Computed values

optB88-vdW gives chlorine on the oxygen site in double perovskite Ba2ScNbO6 (#225) (8.33% Cl) a calculated widest band gap in the vicinity of the Fermi level of 2.541 eV and a calculated HOMO-LUMO energy gap ΔEHL of 0.000 eV.
PBE0@PBE gives a neutral vacancy on the tellurium sublattice (next to 3 Bi and 3 Ge) in a sheet of GeBiSbTe4 (28-atom cell) (remark: doubtful: the step to a band edge, which was taken from another method's bands, may not hold here) a calculated widest band gap in the vicinity of the Fermi level of 1.052 eV and a calculated HOMO-LUMO energy gap ΔEHL of 1.052 eV.
PBEsol predicts that zinc on the silver site (site 2 of 3) in trigonal NaAgCl2 (#156) (1 in 9) (remark: doubtful: the moment doesn't fit the electron count, so bands are partly filled on this k-mesh) has a calculated widest band gap in the vicinity of the Fermi level of 1.413 eV and a calculated HOMO-LUMO energy gap ΔEHL of 0.000 eV.
PBEsol predicts that cadmium on the gallium site in rhombohedral InGaZnO4 (#160) (1 in 4) has a calculated widest band gap in the vicinity of the Fermi level of 0.923 eV and a calculated HOMO-LUMO energy gap ΔEHL of 0.000 eV. As measured, undoped InGaZnO4 (R-3m) has a band gap of 3.27 eV (powder, optical gap).
r2SCAN+D4 predicts that a neutral vacancy on the antimony sublattice in zinc-blende AlSb (32-atom cell) (remark: doubtful) has a calculated widest band gap in the vicinity of the Fermi level of 0.489 eV. When undoped AlSb (zincblende, F-43m) is measured, the band gap is 1.6 eV (0 K).
PBE0 gives a neutral Ti vacancy in HfTiO4 (Pmc21) (24-atom cell) (remark: doubtful) a calculated widest band gap in the vicinity of the Fermi level of 2.701 eV. Measurements on HfTiO4 (orthorhombic, Pbcn) find an optical gap of 3.42 eV (nanostructure, nanocrystalline sputtered film, allowed indirect transition, optical transmission).
HSE06@PBE predicts that tetragonal MgTaNbO6 (#102) has a calculated widest band gap in the vicinity of the Fermi level of 4.304 eV and a calculated HOMO-LUMO energy gap ΔEHL of 4.304 eV.
HSE06 gives monoclinic In2AlN3 (#8) a calculated widest band gap in the vicinity of the Fermi level of 1.637 eV and a calculated HOMO-LUMO energy gap ΔEHL of 1.637 eV.
vdW-DF-C09 predicts that bismuth on the silicon site (site 3 of 4) in rhombohedral ordered Sn0.2Si0.8C (#160) (1 in 16) has a calculated widest band gap in the vicinity of the Fermi level of 0.949 eV and a calculated HOMO-LUMO energy gap ΔEHL of 0.000 eV.
HSE06 predicts that bromine on the sulfur site in a sheet of GaS (1 in 18) has a calculated widest band gap in the vicinity of the Fermi level of 2.269 eV, a calculated HOMO-LUMO energy gap ΔEHL of 0.324 eV and a largest atomic spin magnetic moment of 0.120 μB.
r²SCAN predicts that ThPdSn (F-43m) has a calculated widest band gap in the vicinity of the Fermi level of 0.432 eV and a calculated HOMO-LUMO energy gap ΔEHL of 0.432 eV.
PBE gives Sc substituting for Sr (site 2 of 2) in Sr3Ca2O5 (C2/m) (1 in 9) a calculated widest band gap in the vicinity of the Fermi level of 3.305 eV and a calculated HOMO-LUMO energy gap ΔEHL of 0.000 eV.
PBEsol predicts that trigonal Zn6S4SeTe (#156) has a calculated widest band gap in the vicinity of the Fermi level of 0.232 eV and a calculated HOMO-LUMO energy gap ΔEHL of 0.232 eV.
HSE06 gives monoclinic Cd4Hg2SSe5 (#8) a calculated widest band gap in the vicinity of the Fermi level of 1.004 eV and a calculated HOMO-LUMO energy gap ΔEHL of 1.004 eV.
HSE06 gives neutral interstitial oxygen in rhombohedral LiCu3O2 (#166) (24-atom cell) a calculated widest band gap in the vicinity of the Fermi level of 1.096 eV and a calculated HOMO-LUMO energy gap ΔEHL of 0.655 eV.
HSEsol gives a neutral Y vacancy in YNbO4 (P2/c) (24-atom cell) a calculated widest band gap in the vicinity of the Fermi level of 2.043 eV, a calculated HOMO-LUMO energy gap ΔEHL of 1.108 eV, a total spin moment per cell of 3 μB and a largest atomic spin magnetic moment of 0.480 μB. Measurements on undoped YNbO4 (monoclinic fergusonite, C2/c) find a band gap of 4.55 eV (powder, UV-vis diffuse reflectance).